Computed values

HSE06 predicts that double perovskite Sr<sub>2</sub>NdTaO<sub>6</sub> has a phonon thermal conductivity in the direction of highest conductivity at 300 K from HSE06 Boltzmann transport calculations of 2.51 W m⁻¹ K⁻¹. HSE06 gives CuGa<sub>3</sub>As<sub>2</sub>Te<sub>2</sub> (P-4m2) (temperature: 300) a phonon thermal conductivity in the direction of highest conductivity at 300 K from HSE06 Boltzmann transport calculations of 13.81 W m⁻¹ K⁻¹, a direction-averaged LTC in the isotopically pure limit at 300 K (phonon BTE at the HSE06 level) of 11.92 W m⁻¹ K⁻¹, a relative weight of the four-phonon channel in the scattering of phonons that carry heat, from HSE06-based Boltzmann transport at 300 K of 13.0 %, a phonon MFP at 50% of cumulative κ<sub>L</sub> at 300 K from the HSE06 Boltzmann transport equation of 89.3 nm, a phonon thermal conductivity along a at 300 K from the BTE with HSE06 force constants of 13.81 W m⁻¹ K⁻¹ and a HSE06 phonon thermal conductivity in the b direction at 300 K from Boltzmann transport theory of 13.81 W m⁻¹ K⁻¹. HSE06 gives Cs<sub>2</sub>ZnSnS<sub>4</sub> (C2/c) (temperature: 300) a phonon thermal conductivity in the direction of highest conductivity at 300 K from HSE06 Boltzmann transport calculations of 0.60 W m⁻¹ K⁻¹, a direction-averaged LTC in the isotopically pure limit at 300 K (phonon BTE at the HSE06 level) of 0.50 W m⁻¹ K⁻¹, a relative weight of the four-phonon channel in the scattering of phonons that carry heat, from HSE06-based Boltzmann transport at 300 K of 15.3 %, a phonon MFP at 50% of cumulative κ<sub>L</sub> at 300 K from the HSE06 Boltzmann transport equation of 20.9 nm, a phonon thermal conductivity along a at 300 K from the BTE with HSE06 force constants of 0.60 W m⁻¹ K⁻¹ and a HSE06 phonon thermal conductivity in the b direction at 300 K from Boltzmann transport theory of 0.57 W m⁻¹ K⁻¹. HSE06 predicts that CaCu2O4 (I41/a) has a phonon thermal conductivity in the direction of highest conductivity at 300 K from HSE06 Boltzmann transport calculations of 18.65 W m⁻¹ K⁻¹ and a κ<sub>L</sub> enhancement of the isotopically pure crystal over natural abundance at 300 K in HSE06 of 1.17 %. HSE06 gives BeAl<sub>2</sub>SiN<sub>4</sub> (I-42m) a phonon thermal conductivity in the direction of highest conductivity at 300 K from HSE06 Boltzmann transport calculations of 126.63 W m⁻¹ K⁻¹. HSE06 gives C<sub>2</sub>ON<sub>2</sub> (Pbcn) (temperature: 300) a phonon thermal conductivity in the direction of highest conductivity at 300 K from HSE06 Boltzmann transport calculations of 186.86 W m⁻¹ K⁻¹, a direction-averaged LTC in the isotopically pure limit at 300 K (phonon BTE at the HSE06 level) of 160.13 W m⁻¹ K⁻¹, a relative weight of the four-phonon channel in the scattering of phonons that carry heat, from HSE06-based Boltzmann transport at 300 K of 2.5 %, a phonon MFP at 50% of cumulative κ<sub>L</sub> at 300 K from the HSE06 Boltzmann transport equation of 361.9 nm, a phonon thermal conductivity along a at 300 K from the BTE with HSE06 force constants of 118.71 W m⁻¹ K⁻¹ and a HSE06 phonon thermal conductivity in the b direction at 300 K from Boltzmann transport theory of 170.77 W m⁻¹ K⁻¹. HSE06 predicts that GaTiO<sub>3</sub> (P-3) (temperature: 300) has a phonon thermal conductivity in the direction of highest conductivity at 300 K from HSE06 Boltzmann transport calculations of 14.84 W m⁻¹ K⁻¹, a direction-averaged LTC in the isotopically pure limit at 300 K (phonon BTE at the HSE06 level) of 13.68 W m⁻¹ K⁻¹, a relative weight of the four-phonon channel in the scattering of phonons that carry heat, from HSE06-based Boltzmann transport at 300 K of 8.8 %, a phonon MFP at 50% of cumulative κ<sub>L</sub> at 300 K from the HSE06 Boltzmann transport equation of 194.5 nm, a phonon thermal conductivity along a at 300 K from the BTE with HSE06 force constants of 14.84 W m⁻¹ K⁻¹ and a HSE06 phonon thermal conductivity in the b direction at 300 K from Boltzmann transport theory of 14.84 W m⁻¹ K⁻¹. HSE06 gives CdV<sub>4</sub>O<sub>11</sub> (Cmcm) (temperature: 300) a phonon thermal conductivity in the direction of highest conductivity at 300 K from HSE06 Boltzmann transport calculations of 3.42 W m⁻¹ K⁻¹, a direction-averaged LTC in the isotopically pure limit at 300 K (phonon BTE at the HSE06 level) of 1.90 W m⁻¹ K⁻¹, a phonon MFP at 50% of cumulative κ<sub>L</sub> at 300 K from the HSE06 Boltzmann transport equation of 2.8 nm, a phonon thermal conductivity along a at 300 K from the BTE with HSE06 force constants of 3.42 W m⁻¹ K⁻¹ and a HSE06 phonon thermal conductivity in the b direction at 300 K from Boltzmann transport theory of 0.80 W m⁻¹ K⁻¹. HSE06 gives iron trialuminide (FeAl<sub>3</sub>) (P4<sub>2</sub>/mnm) a phonon thermal conductivity in the direction of highest conductivity at 300 K from HSE06 Boltzmann transport calculations of 11.06 W m⁻¹ K⁻¹ and a fraction of bulk lattice thermal conductivity retained at a grain size of 50 nm at 300 K (HSE06) of 52 %. HSE06 gives Ag<sub>2</sub>MgSiSeS<sub>3</sub> (Cm) (temperature: 300) a phonon thermal conductivity in the direction of highest conductivity at 300 K from HSE06 Boltzmann transport calculations of 1.55 W m⁻¹ K⁻¹, a direction-averaged LTC in the isotopically pure limit at 300 K (phonon BTE at the HSE06 level) of 1.29 W m⁻¹ K⁻¹, a relative weight of the four-phonon channel in the scattering of phonons that carry heat, from HSE06-based Boltzmann transport at 300 K of 21.0 %, a phonon MFP at 50% of cumulative κ<sub>L</sub> at 300 K from the HSE06 Boltzmann transport equation of 21.4 nm, a phonon thermal conductivity along a at 300 K from the BTE with HSE06 force constants of 1.21 W m⁻¹ K⁻¹ and a HSE06 phonon thermal conductivity in the b direction at 300 K from Boltzmann transport theory of 1.55 W m⁻¹ K⁻¹. HSE06 gives LiWOF<sub>4</sub> (P4/n) (temperature: 300) (remark: without scattering by spins) a phonon thermal conductivity in the direction of highest conductivity at 300 K from HSE06 Boltzmann transport calculations of 2.64 W m⁻¹ K⁻¹, a direction-averaged LTC in the isotopically pure limit at 300 K (phonon BTE at the HSE06 level) of 1.50 W m⁻¹ K⁻¹, a phonon thermal conductivity along a at 300 K from the BTE with HSE06 force constants of 0.92 W m⁻¹ K⁻¹, a HSE06 phonon thermal conductivity in the b direction at 300 K from Boltzmann transport theory of 0.92 W m⁻¹ K⁻¹ and a κ<sub>L</sub> along c at 300 K (HSE06, phonon BTE) of 2.64 W m⁻¹ K⁻¹. HSE06 gives BaSn<sub>2</sub>O<sub>5</sub> (Pbam) a phonon thermal conductivity in the direction of highest conductivity at 300 K from HSE06 Boltzmann transport calculations of 9.42 W m⁻¹ K⁻¹. HSE06 predicts that BeGe<sub>4</sub>O<sub>9</sub> (Pm) (temperature: 300) has a phonon thermal conductivity in the direction of highest conductivity at 300 K from HSE06 Boltzmann transport calculations of 42.81 W m⁻¹ K⁻¹, a direction-averaged LTC in the isotopically pure limit at 300 K (phonon BTE at the HSE06 level) of 28.37 W m⁻¹ K⁻¹, a relative weight of the four-phonon channel in the scattering of phonons that carry heat, from HSE06-based Boltzmann transport at 300 K of 2.4 %, a phonon MFP at 50% of cumulative κ<sub>L</sub> at 300 K from the HSE06 Boltzmann transport equation of 86.2 nm, a phonon thermal conductivity along a at 300 K from the BTE with HSE06 force constants of 15.25 W m⁻¹ K⁻¹ and a HSE06 phonon thermal conductivity in the b direction at 300 K from Boltzmann transport theory of 42.81 W m⁻¹ K⁻¹. HSE06 predicts that tetragonal zirconium oxysulfide (temperature: 300) has a phonon thermal conductivity in the direction of highest conductivity at 300 K from HSE06 Boltzmann transport calculations of 20.14 W m⁻¹ K⁻¹, a direction-averaged LTC in the isotopically pure limit at 300 K (phonon BTE at the HSE06 level) of 17.65 W m⁻¹ K⁻¹, a relative weight of the four-phonon channel in the scattering of phonons that carry heat, from HSE06-based Boltzmann transport at 300 K of 3.4 %, a phonon MFP at 50% of cumulative κ<sub>L</sub> at 300 K from the HSE06 Boltzmann transport equation of 18.9 nm, a phonon thermal conductivity along a at 300 K from the BTE with HSE06 force constants of 20.14 W m⁻¹ K⁻¹ and a HSE06 phonon thermal conductivity in the b direction at 300 K from Boltzmann transport theory of 20.14 W m⁻¹ K⁻¹. Experimentally, MgAgSb (I-4c2) has a thermal conductivity of 0.85 W/(m K) (300 K, less the electrons' part, fit to measured lattice thermal conductivity). HSE06 gives α-magnesium silver antimonide (temperature: 300) (remark: k-mesh untested) a phonon thermal conductivity in the direction of highest conductivity at 300 K from HSE06 Boltzmann transport calculations of 0.53 W m⁻¹ K⁻¹, a direction-averaged LTC in the isotopically pure limit at 300 K (phonon BTE at the HSE06 level) of 0.53 W m⁻¹ K⁻¹, a phonon thermal conductivity along a at 300 K from the BTE with HSE06 force constants of 0.53 W m⁻¹ K⁻¹, a HSE06 phonon thermal conductivity in the b direction at 300 K from Boltzmann transport theory of 0.53 W m⁻¹ K⁻¹ and a κ<sub>L</sub> along c at 300 K (HSE06, phonon BTE) of 0.53 W m⁻¹ K⁻¹. HSE06 predicts that BeSnAsP (Cc) (temperature: 300) has a phonon thermal conductivity in the direction of highest conductivity at 300 K from HSE06 Boltzmann transport calculations of 32.16 W m⁻¹ K⁻¹, a direction-averaged LTC in the isotopically pure limit at 300 K (phonon BTE at the HSE06 level) of 32.73 W m⁻¹ K⁻¹, a relative weight of the four-phonon channel in the scattering of phonons that carry heat, from HSE06-based Boltzmann transport at 300 K of 5.0 %, a phonon MFP at 50% of cumulative κ<sub>L</sub> at 300 K from the HSE06 Boltzmann transport equation of 516.0 nm, a phonon thermal conductivity along a at 300 K from the BTE with HSE06 force constants of 30.58 W m⁻¹ K⁻¹ and a HSE06 phonon thermal conductivity in the b direction at 300 K from Boltzmann transport theory of 30.40 W m⁻¹ K⁻¹. HSE06 predicts that niobium pentoxide (Nb<sub>2</sub>O<sub>5</sub>) (C2) has a phonon thermal conductivity in the direction of highest conductivity at 300 K from HSE06 Boltzmann transport calculations of 4.22 W m⁻¹ K⁻¹.